{"formula": "monoclinic gadolinium indium bromide GdInBr6(001) slab", "sg": "#5", "xc": "r2SCAN+rVV10", "surface ionization potential (IP) [eV]": 7.66}
{"formula": "triclinic Mn2FeV3P6O24", "sg": "#1", "xc": "r2SCAN+U", "calculated electronic band gap [eV]": 0.53}
{"formula": "rhombohedral bismuth indium selenide BiInSe2", "sg": "#160", "xc": "r2SCAN+rVV10 and r2SCAN", "elastic modulus c11 [GPa]": 56.3, "elastic modulus c12 [GPa]": 24.7, "elastic modulus c13 [GPa]": 18.6, "elastic modulus c33 [GPa]": 37.8, "elastic modulus c44 [GPa]": 12.3, "elastic modulus c14 [GPa]": -1.9}
{"formula": "chalcopyrite BeSiSb2", "sg": "#122", "xc": "HSE06+D3", "calculated minimum direct energy gap [eV]": 1.24, "ρ [g/cm3]": 5.01, "energy relative to the most stable decomposition products [meV per atom]": 62}
{"formula": "hexagonal cadmium sulfide CdS", "sg": "#186", "case": "vacant Cd site (Va(Cd)), Wyck. 2b, frac. coords. 1/3 2/3 0.83", "xc": "r2SCAN+rVV10 with HSE06 band edges", "remark": "further charges may be stable", "(−/2−) thermodynamic transition level above the valence band edge [eV]": 1.20, "(−/2−) thermodynamic transition level below the conduction band edge [eV]": 0.97}
{"formula": "monoclinic C3H7Br2NO2Pb", "sg": "#14", "xc": "r2SCAN+rVV10 shifted to the HSE06 gap", "threshold energy for direct absorption of 1 per micrometer [eV]": 3.27, "calculated absorption onset energy minus bandgap [eV]": 0.05, "threshold energy for direct absorption of 10 per micrometer [eV]": 3.76, "linear absorption coefficient (direct transitions, 589 nm) [per μm]": 0.00, "ideal solar cell efficiency η (thickness L = 0.5 μm, direct absorption) [%]": 2.4}
{"formula": "rocksalt CdTe", "sg": "#225", "case": "(110)-plane biaxial strain: -0.75%", "xc": "DFT-r2SCAN", "mean atomic volume [A^3/atom]": 27.9, "measured": "unstrained CdTe (F-43m): volume 34.01 Å³/atom (diffraction)"}
{"formula": "triclinic zirconium molybdenum oxide Zr15MoO32", "sg": "#1", "xc": "DFT-r2SCAN", "remark": "the magnetic order is undecided", "total magnetic moment per atom [μ_B/atom]": 0.04}
{"formula": "monoclinic Na2Co(SO4)2·4H2O", "sg": "#14", "xc": "r2SCAN+U shifted to the HSE06 gap", "refractive index (589 nm, 28° from c)": 1.54, "refractive index at 589 nm for light polarized at 38° to a": 1.55, "n (E ∥ b, λ = 589 nm)": 1.56, "measured": "refractive index 1.517 (at 589 nm, middle principal value)"}
{"formula": "trigonal Cd2K2Si2O7", "sg": "#162", "xc": "DFT-HSE06", "calculated minimum direct energy gap [eV]": 4.78, "calculated Eg (with SOC) [eV]": 4.39}
{"formula": "GaBP2", "sg": "R3m", "case": "+3% biaxial strain in the (0001) plane, other dimensions held", "xc": "GW (G0W0 from r2SCAN)", "calculated electronic band gap [eV]": 1.60}
{"formula": "triclinic Ni2CrV3P6O24", "sg": "#1", "xc": "DFT-HSE06", "calculated minimum direct energy gap [eV]": 1.49}
{"formula": "tetragonal titanium tantalum selenide TiTaSe(001) slab", "sg": "#129", "xc": "vdW-DF-cx", "specific surface energy [J/m2]": 0.27}
{"formula": "orthorhombic copper tin oxide CuSnO3", "sg": "#73", "case": "double counting: following, bands: r2scan, kelvin: 600", "xc": "r2SCAN+DMFT at 600 K", "smaller of the magnetic-ion shares of the valence and conduction band edge states in DMFT, taken as 0 when no gap exists or a wide band sets it [%]": 0.00}
{"formula": "tetragonal ZnMnLa2As2O2", "sg": "#115", "xc": "DFT-HSE06", "remark": "doubtful: it includes the strain energy of another functional's geometry", "E_form [eV/atom]": -2.10}
{"formula": "zincblende AlN", "case": "under uniaxial strain of +1.5% in the [111] direction, other dimensions fixed", "xc": "DFT (LDA)", "calculated lowest direct bandgap [eV]": 4.186, "measured": "AlN (F-43m): smallest direct gap 5.93 eV (film, spectroscopic ellipsometry)"}
{"formula": "D022 Al3Nb", "case": "(110)-plane biaxial strain: -0.8%", "xc": "optB88-vdW", "lowest q = 0 optical phonon frequency ν_opt (minus sign if imaginary) [cm⁻¹]": 159.9}
{"formula": "monoclinic nickel phosphide NiP4", "sg": "#14", "xc": "DFT-r2SCAN", "bare conduction-electron plasma energy Ep [eV]": 4.12, "smallest eigenvalue of the unscreened plasma frequency tensor [eV]": 3.17, "αs (opaque sample) [%]": 52, "daylight transmittance of a 10 nm film [%]": 39, "spectral extent of optical hyperbolicity [eV]": 0.00, "absorptive part ε2 of the interband dielectric function averaged from 800 to 2500 nm": 21}
{"formula": "Sc4AgGaAl2", "sg": "R-3m", "case": "(0001) surface, ending in Ag over Sc and, on the other side, ending in Sc over Al", "xc": "DFT-r2SCAN", "mean specific surface energy [J/m2]": 1.38, "mean tensile surface stress τ (in-plane average) [N/m]": 0.4}
{"formula": "monoclinic Be3(AsO4)2·2H2O", "sg": "#15", "xc": "r2SCAN + spin-orbit coupling", "energy separation of the spin-split valence bands [meV]": 0.00, "valence-band spin-splitting coefficient α [eV Å]": 0.00, "conduction-band spin splitting [meV]": 0.00, "conduction-band spin-splitting coefficient α [eV Å]": 0.00}
{"formula": "orthorhombic CaAg2 intermetallic", "sg": "#74", "case": "+3% (010) biaxial strain, out-of-plane dimension fixed", "xc": "MACE-MPA-0 (machine-learned potential)", "energy relative to the unstrained structure [meV per atom]": 14.24, "average in-plane stress (σxx + σyy)/2 (tensile > 0) [GPa]": 2.956}
{"formula": "L12 Pt3Ti", "sg": "#221", "xc": "DFT-r2SCAN", "mean CLTE (100 K) [×10⁻⁶ K⁻¹]": 7.0, "mean CLTE (200 K) [×10⁻⁶ K⁻¹]": 8.9, "mean CLTE (300 K) [×10⁻⁶ K⁻¹]": 9.3, "mean CLTE (400 K) [×10⁻⁶ K⁻¹]": 9.5, "mean CLTE (500 K) [×10⁻⁶ K⁻¹]": 9.6, "mean CLTE (700 K) [×10⁻⁶ K⁻¹]": 9.7}
{"formula": "orthorhombic strontium calcium lead telluride SrCaPb2Te4", "sg": "#65", "xc": "DFT-PBEsol", "ΔE relative to the P2/m configuration [meV per atom]": -27.54}
{"formula": "triclinic LaCuFeO6", "sg": "#1", "xc": "r2SCAN+U and HSE06", "remark": "signs depend on the cell's orientation", "piezoelectric strain coefficient d11 [pC/N]": 5.0, "piezoelectric strain coefficient d12 [pC/N]": -1.8, "piezoelectric strain coefficient d13 [pC/N]": -4.1, "piezoelectric strain coefficient d14 [pC/N]": -2.2, "piezoelectric strain coefficient d15 [pC/N]": -11.4, "piezoelectric strain coefficient d16 [pC/N]": -7.7}